| compound | space group | system | experiment | method | remark | result |
|---|---|---|---|---|---|---|
| Sc2CrF8 | C2/m | - | - | PBEsol+U | - | largest spin moment on one atom 3.746 μB |
| Fe6PtNi | Fm-3m | (110) biaxial strain, ε = +2.25% | - | DFT (PBEsol) | - | largest spin moment on one atom 2.657 μB; energy relative to the unstrained cell 1.061 meV/atom; mean in-plane stress, positive in tension 0.106 GPa |
| Ba2VInAl2S8 | P-42m | - | - | MS0 | - | largest spin moment on one atom 1.873 μB |
| Rb2LiCrI6 | P-3m1 | - | - | AM05 | - | largest spin moment on one atom 2.994 μB |
| Cs2UI6 | P-3m1 | - | - | WC | - | largest spin moment on one atom 2.080 μB |
| SrMn2Cl6 | P-31m | - | - | DFT (r2SCAN) | doubtful | largest spin moment on one atom 4.576 μB |
| Cu4CoSi2S7 | C2 | - | - | MS1 | not the ground state | largest spin moment on one atom 2.376 μB |
| Rb3CrO8 | I-42m | with the lattice vectors of K3CrO8 | - | DFT (PBEsol) | - | largest spin moment on one atom 1.079 μB; magnetocrystalline anisotropy (positive for an easy axis) 0.002 meV/atom; magnetocrystalline anisotropy per volume (positive for an easy axis) 0.025 MJ/m³; orbital moment of the most magnetic element -0.029 μB |
| CrPt2Sn | Fm-3m | - | - | DFT (r2SCAN) | not the ground state | largest spin moment on one atom 3.673 μB |
| FeCo3Ga4 | P4/mmm | - | - | rVV10 | - | largest spin moment on one atom 1.731 μB |
| Cs2LiCrBr6 | P-3m1 | (10-10) surface, 12.9-Å-thick slab | - | BLYP | - | largest spin moment on one atom 2.864 μB |
| EuOBr | P4/nmm | +2.4% uniaxial strain along [001] | - | MGGAC | - | largest spin moment on one atom 5.907 μB |
| CaPuO4 | R-3m | - | - | WC | - | largest spin moment on one atom 2.202 μB |
| Na3RuF7 | Cm | - | - | DFT (r2SCAN) | - | largest spin moment on one atom 1.640 μB |
| C4H12Br4FeP | F-43m | (001) biaxial strain, ε = -1% | - | DSH | - | largest spin moment on one atom 4.355 μB |
| L10 PtMn | - | (100) biaxial strain, ε = +3% | unstrained PtMn (P4/mmm): ordered moment = 4.3 μB (for Mn, atomically ordered) | hybrid DFT (HSE06) | - | largest spin moment on one atom 4.329 μB |
| Rb4TiVF10 | C2/m | - | - | DFT (r2SCAN) | - | largest spin moment on one atom 2.178 μB |
| Sc3Zr3MnSb2 | P-62m | at a pressure of 1 GPa | - | vdW-DF2 | doubtful: the result may owe much to the strain of another method's geometry | largest spin moment on one atom 0.001 μB |
| Fr2MnI2Cl4 | I4/mmm | (001) biaxial strain, ε = -1% | - | TASK | - | largest spin moment on one atom 3.617 μB |
| VCoSb | F-43m | ↑↑↓↓ spin order | - | rVV10 | - | largest spin moment on one atom 1.023 μB; energy relative to the parallel start 40.22 meV per V atom |
| ordered MoS0.5Te1.5 | P-6m2 | iron incorporated on the molybdenum sublattice (site 1 of 3), 1/12 substitution | - | BEEF-vdW | - | largest spin moment on one atom 1.599 μB |
| potassium manganese chloride | P2_1/m | (001) surface, 8.0-Å-thick slab | - | hybrid DFT (HSE06) | not the ground state | largest spin moment on one atom 4.497 μB |
| nickel oxide | Fm-3m | (001) biaxial strain, ε = -0.8% | unstrained NiO (rocksalt (cubic), antiferromagnetic, Fm-3m): ordered moment = 1.77 μB (for Ni) | HSEsol | not the ground state | largest spin moment on one atom 1.730 μB |
| Ca2NiN2 | I4/mmm | - | - | EV93 | - | largest spin moment on one atom 1.026 μB |
| Cs2MnF6 | P-3m1 | +2% biaxial strain in the (0001) plane | - | DFT-LDA | - | largest spin moment on one atom 2.636 μB; energy relative to the unstrained cell 2.147 meV/atom; mean in-plane stress, positive in tension 1.323 GPa |
| clinopyroxene NaMnGe2O6 | - | - | ordered moment = 1.92 μB (for Mn, 3 K, neutron powder diffraction) | DFT (PBEsol) | - | largest spin moment on one atom 3.314 μB |
| LiNbO3-type TiMnO3 | - | (0001) biaxial strain, ε = -2.4% | unstrained TiMnO3 (R3c): ordered moment = 3.9 μB (for Mn, 2 K, neutron diffraction) | DFT-LDA | - | largest spin moment on one atom 4.465 μB |
| A15 vanadium-gallium | - | with the lattice vectors of V3Al | - | hybrid DFT (HSE06) | doubtful | largest spin moment on one atom 0.536 μB |
| Sr2UCuAgS5 | Cm | - | - | optPBE-vdW | - | largest spin moment on one atom 1.999 μB |
| monoclinic nickel tungstate | - | [010] axis strained uniaxially by +4.5% | unstrained NiWO4 (P2/c): ordered moment = 2.25 μB (single crystal, for Ni, single-crystal neutron diffraction) | PBEsol+SOC | - | largest spin moment on one atom 1.547 μB; largest orbital moment on one atom, in size 0.162 μB |
| InCrS3 | Cmc21 | sheet, 2 layers | - | DFT-LDA | - | largest spin moment on one atom 3.249 μB |
| HgMn3Se3Te | P3m1 | - | - | TASK | not the ground state | largest spin moment on one atom 4.530 μB; hole mass (harmonic mean over directions) 0.287 m_e |